Simulation summary

N1 P3 S4 Sc8 (space group R3̄m)
functional: r2SCAN meta-GGA
reflectance (450 nm): 29 %
reflectance (550 nm): 25 %
reflectance (633 nm): 19 %
reflectance (650 nm): 17 %

Au2 O4 Sr1 (space group I4₁/a)
functional: DFT (PBEsol)
theoretical smallest direct gap: 1.681 eV

Mg3Pd4 (space group R-3)
functional: r2SCAN meta-GGA
reflectance (450 nm): 55 %
reflectance (550 nm): 62 %
reflectance (633 nm): 66 %
reflectance (650 nm): 66 %

Cl3 Rb2 Tl1 (space group Immm)
functional: r2SCAN+rVV10
electron mass (along b): 0.34 m_e
electron mass (along a): 1.3 m_e
electron mass (along c): 6.4 m_e

Co1 Cu1 Hf1 Sc1 (space group F4̄3m)
functional: r2SCAN meta-GGA
electrons per atom (filled shells, Cu 3d): 9.6
band centre from the Fermi level (filled shells, Cu 3d): -3.53 eV

Mo₃Si on top of c-BN(001)
functional: r2SCAN meta-GGA
interface energy: 3.99 J/m²

4H-carborundum, substitutional vanadium on the Si site paired with substitutional Cl on the C site
functional: HSE06 hybrid DFT
remark: shallow levels aren't counted
highest stable charge: 3 e
lowest stable charge: -1 e

Fm-3m YSe(100) on Fd-3m HfW2(100)
functional: r2SCAN+rVV10
work of separation: 2.36 J/m²
shortest distance across: 2.65 Å
contact potential: -1.59 eV

Hg6 S5 Se1 (space group R3m)
functional: PET-OMAD-S (machine-learned potential)
lowest optical phonon at the zone centre (negative if imaginary): 14.54 cm⁻¹

caesium silver bismuth chloride double perovskite, (100) surface plane
functional: r2SCAN meta-GGA
surface energy: 0.22 J/m2

Ga4 Pr9 (space group I4/m)
functional: r2SCAN, with independent particles
film's extinction coefficient k at 193 nm: 1.87
film's refractive index n at 193 nm: 1.05
thickness for an optical density of 3 at 193 nm: 60 nm

Ru4 Ta3 (space group Pnma)
functional: r2SCAN meta-GGA
plasma frequency: 2.23 eV
rms Fermi velocity: 2.39 ×10⁵ m/s
resistivity times mean free path: 27.9 ×10⁻¹⁶ Ω m²
lowest plasma frequency: 1.70 eV
highest plasma frequency: 2.52 eV
resistivity times mean free path along best axis: 22.2 ×10⁻¹⁶ Ω m²

Ag3 Bi3 S8 Sn1 (space group R3̄m)
functional: r2SCAN meta-GGA
volume: 23.3 Å³/atom

La1 N4 Zr3 (space group P6₃/mmc)
functional: r2SCAN meta-GGA
nearest neighbours (Zr–N): 2.25 Å
nearest neighbours (La–N): 2.61 Å

B1 Ba3 O3 P1 (space group P6₃/mmc)
functional: r2SCAN meta-GGA
mean phonon frequency (Ba): 91 cm-1
mean phonon frequency (B): 870 cm-1
mean phonon frequency (P): 163 cm-1
mean phonon frequency (O): 430 cm-1

Al5 Ga2 Sc4 (space group P2/m)
functional: r2SCAN meta-GGA
colour CIELAB (L*): 78
colour CIELAB (a*): 0.00
colour CIELAB (b*): -1
colour CIELAB (C*): 1

delafossite copper indium oxide (space group R3̄m), (112̄0) surface plane, CuInO₂-terminated, with CuInO₂ beneath
functional: r2SCAN meta-GGA
theoretical gap at face: 0.44 eV

Ir1 Pd2 V1 (space group Ama2)
functional: r2SCAN meta-GGA
nearest neighbours (V–Ir): 2.64 Å
nearest neighbours (Pd–Pd): 2.67 Å

NbO (space group Pm-3m), +1% uniaxial strain along [111], other dimensions held
functional: r2SCAN meta-GGA
resistivity from phonons at 300 K (in the basal plane): 19.32 μΩ cm
resistivity from phonons at 300 K (along c): 19.69 μΩ cm
electron-phonon coupling constant λ: 0.532
electrons' mean free path at 300 K: 7.854 nm
lab value: unstrained NbO (NaCl type, Pm-3m): resistivity = 13 μΩ cm (300 K); unstrained NbO (Pm-3m): resistivity = 21 μΩ cm (295 K)

K(NH3)2NH2 (space group C2221), electrons
functional: HSE06 + SOC
highest power factor over relaxation time (300 K): 2.9 ×10¹⁰ W/(m K² s)
highest power factor over relaxation time (600 K): 8.0 ×10¹⁰ W/(m K² s)
highest power factor over relaxation time (900 K): 14 ×10¹⁰ W/(m K² s)

C₁₆H₂₄CoN₆O₁₂ (space group P1̄)
functional: r2SCAN+rVV10
Curie Weiss temperature: -0.12 K

Ag1 F1 Ra1 Te1 (space group P4/nmm)
functional: r2SCAN+rVV10
energy above hull: 0.0 meV/atom
cohesive energy: 4.21 eV/atom
density: 7.72 g/cm³
formation energy with spin-orbit coupling: -2.145 eV/atom

YPd3Si (space group P4mm)
functional: r2SCAN meta-GGA
formation energy: -0.89 eV/atom

Sc7Cl10 (space group C2/m)
functional: r2SCAN meta-GGA
magnetisation: 0.014 T